Simulation summary

| Formula | Symmetry | System | measured | Theory | Remark | Result |
|---|---|---|---|---|---|---|
| TaNb5 | Cmmm | - | - | r2SCAN meta-GGA | - | electrons per atom (filled shells, Ta 5d) 3.9; band centre from the Fermi level (filled shells, Ta 5d) -1.65 eV; electrons per atom (filled shells, Nb 4d) 4.3; band centre from the Fermi level (filled shells, Nb 4d) -1.65 eV |
| tetragonal La₂FeO₄ | I4/mmm | - | - | PBEsol+DMFT | - | largest lasting moment of a d shell in the paramagnet 3.583 μB; largest instantaneous moment of a d shell 3.652 μB |
| orthorhombic RbCdZrF₇ | Cmcm | - | - | r2SCAN meta-GGA | - | formation energy -3.44 eV per atom |
| Hf2CrCo3 | R-3m | - | - | r2SCAN meta-GGA | - | interband ε2 (3 eV) 18; interband ε2 (5 eV) 8.2 |
| CaGa₂As₂(10-14)/Te₄O₉(0001) | - | - | - | r²SCAN+rVV10 | - | work of separation 0.78 J/m²; shortest distance across 2.13 Å; interface dipole -0.94 eV |
| ScNbFe4 | F-43m | - | - | r2SCAN meta-GGA | - | formation energy -0.10 eV per atom |
| rhombohedral ZnCoCm₂O₆ | R-3 | - | - | r²SCAN+U | One compound that might be among its lowest competing phases, Co3Cm4O10 (structure by analogy, space group P2_1/c, with 68 atoms in its primitive cell), went uncalculated, so the energy above the hull may be too low | energy above hull 78 meV/atom |
| Ag2InAlTe4 | I-4 | - | - | r2SCAN meta-GGA | - | band gap's slope at 300 K (by thermal expansion) -0.06 meV/K; band gap's zero point shift (by thermal expansion) -12 meV; band gap's shift at 300 K (by thermal expansion) -21 meV |
| monoclinic Ba₂Si₃O₈ | P2₁ | N substitutional on O (N(O)), Wyckoff site 2a, x = 0.5, y = 0.36, z = 0.71 | - | r²SCAN with HSE06 band edges | - | zero phonon line (electron capture at charge 0) 4.12 eV; relaxation energy (electron capture at charge 0) 1.36 eV; mean phonon energy (electron capture at charge 0) 86 meV; lower bound on the Huang Rhys factor (electron capture at charge 0) 15.7; emission peak if radiative (electron capture at charge 0) 2.76 eV |
| tetragonal Fe₄Pt | I4/m | (100) face, outermost layer Fe, subsurface Fe and Pt | - | r2SCAN meta-GGA | - | work function 4.24 eV |
| tetragonal Y₄Mg₃Ni | P4/mmm | - | - | r2SCAN meta-GGA | - | states at the Fermi level per eV per atom of its element (Y 4d) 1.08; states at the Fermi level per eV per atom of its element (Ni 3d) 0.47 |
| BaPrMn2O6 | P4/mmm | - | - | r²SCAN+U | - | colour CIELAB (L*) 45; colour CIELAB (a*) 12; colour CIELAB (b*) 19; colour CIELAB (C*) 23 |
| CuSnSbSe3 | P21/m | - | - | r²SCAN+rVV10 | - | hole mass (along b) 0.14 m_e; hole mass (at 5° from the normal to the bc plane) 0.49 m_e; hole mass (at 5° from c) 1.5 m_e |
| Y6AsTe5 | C2/m | - | - | r²SCAN+rVV10 | - | wavelength (dip in reflectance) 540 nm; reflectance (dip in reflectance) 16 % |
| Pt₃Ge(101)/ErMg(110), coincidence cell 3 | - | - | - | r²SCAN+rVV10 | - | work of separation 3.97 J/m²; shortest distance across 2.55 Å; contact potential 1.50 eV |
| AlB2-type LuB₂ | - | - | volume = 11.26 Å³/atom (diffraction) | r2SCAN meta-GGA | - | volume 11.1 Å³ per atom |
| t-Te | - | - | pressure slope of the gap = -201 meV/GPa (direct, from exponential fit to pressure dependence, photoconductivity), bulk modulus = 23 GPa (298 K, isothermal) | r²SCAN+rVV10 | - | gap slope with pressure -153 meV/GPa; theoretical gap slope with log volume 3.12 eV; theoretical least direct gap slope with log volume 3.21 eV; hydrostatic bulk modulus 20.4 GPa |
| rhombohedral Zn₂Cu₃Ge | R-3m | - | - | DFT (PBEsol) | - | density of states within about 0.2 eV of the Fermi level 0.271 states/eV per atom; Drude plasma energy (mean over directions) 6.369 eV; Drude plasma energy (in the basal plane) 6.296 eV; Drude plasma energy (along c) 6.511 eV; resistivity times mean free path, ρλ (mean over directions) 11.38 10⁻¹⁶ Ω m²; resistivity times mean free path, ρλ (in the basal plane) 11.75 10⁻¹⁶ Ω m² |
| HfSn2PtSe8 | P2/m | - | - | r²SCAN+rVV10 | doubtful | hole mass (harmonic mean over directions) 0.483 m_e |
| tetragonal Ba₂SrGeO | P4/mmm | - | - | r²SCAN+rVV10 | - | quadrupole coupling size (Sr) 76.6 MHz; highest NQR line (Sr) 12.8 MHz; field gradient Vzz (Ge) -4.44 ×10²¹ V/m²; field gradient's asymmetry (Ge) 0.00; quadrupole coupling size (Ge) 21.0 MHz; highest NQR line (Ge) 3.51 MHz |
| monoclinic MgAg₅ | C2/m | - | - | r2SCAN meta-GGA | - | reflectance (450 nm) 79 %; reflectance (550 nm) 93 %; reflectance (633 nm) 95 %; reflectance (650 nm) 95 % |
| rhombohedral ScV₆Sn₄ | R-3m | - | - | r2SCAN meta-GGA | - | states at the Fermi level 0.45 per eV per atom |
| ZrSi₂(021)/SrGa₄O₇(110) | - | - | - | r²SCAN+rVV10 with HSE06 band edges | this method failed a lab check: a barrier's change between two metals on one substrate | electron barrier 0.380 eV; hole barrier 3.99 eV |
| cubic CaLaCd₂ | Fm-3m | - | - | r2SCAN meta-GGA | - | phonon-limited resistivity at 300 K 30.1 μΩ cm |